When BaK$_{2}$O$_{7}$Ta$_{2}$ (I4/mmm, No. 139) is calculated with r2SCAN, the isochoric heat capacity (50 K) is 50 J/(mol K), the isochoric heat capacity (100 K) is 127 J/(mol K), the isochoric heat capacity (200 K) is 208 J/(mol K), the isochoric heat capacity (298 K) is 245 J/(mol K), the isochoric heat capacity (600 K) is 282 J/(mol K) and the isochoric heat capacity (1000 K) is 293 J/(mol K).
We ran r2SCAN on AsB$_{2}$InNb$_{4}$ (P-6m2, No. 187) and found that its energy above hull is 54 meV/atom, its cohesive energy is 6.05 eV/atom, its states at Fermi level is 0.28 per eV per atom, its unenhanced Sommerfeld coefficient is 5.20 mJ/(mol K²) and its density is 7.68 g/cm³.
We ran r2SCAN on Y3ZrFe8 (R3m) and found that its energy above hull is 44 meV/atom, its cohesive energy is 4.63 eV/atom, its states at Fermi level is 0.61 per eV per atom, its unenhanced Sommerfeld coefficient is 17.3 mJ/(mol K²) and its density is 6.89 g/cm³.
In experiments on NbOI2 (C2), the heat capacity is 97.92 J/(mol K) (293 K, differential scanning calorimetry). We ran r²SCAN+rVV10 on NbOI$_{2}$ (niobium oxide diiodide) (C2, No. 5) and found that its isochoric heat capacity (50 K) is 33.6 J/(mol K), its isochoric heat capacity (100 K) is 62.0 J/(mol K), its isochoric heat capacity (200 K) is 82.8 J/(mol K), its isochoric heat capacity (298 K) is 90.0 J/(mol K), its isochoric heat capacity (600 K) is 96.8 J/(mol K) and its isochoric heat capacity (1000 K) is 98.8 J/(mol K).
We ran PBEsol+DMFT on Al$_{5}$Ni$_{2}$Ta (I4/mmm, No. 139) (pressurized to 6 GPa) and found that its electronic heat capacity coefficient γ is 4.968 mJ/(mol K²).
When Ce2UO6 (P-3m1) is calculated with r²SCAN+U, the energy above hull is 0.0 meV/atom, the states at Fermi level is 0.56 per eV per atom, the unenhanced Sommerfeld coefficient is 11.97 mJ/(mol K²), the density is 8.32 g/cm³ and the states at Fermi level with spin-orbit coupling is 0.57 per eV per atom.
When BaMnP$_{2}$S$_{8}$ (P-3, No. 147) is calculated with r2SCAN, the vibrational entropy (50 K) is 35 J/(mol K), the vibrational entropy (100 K) is 110 J/(mol K), the vibrational entropy (200 K) is 242 J/(mol K), the vibrational entropy (298 K) is 340 J/(mol K), the vibrational entropy (600 K) is 534 J/(mol K) and the vibrational entropy (1000 K) is 683 J/(mol K).
When NbRhSb (F-43m, No. 216) is calculated with r2SCAN (remark: doubtful: the smearing may have much effect on the result), the heat capacity at constant pressure at 300 K is 75.54 J/(mol K) and the entropy at 298.15 K is 118.11 J/(mol K).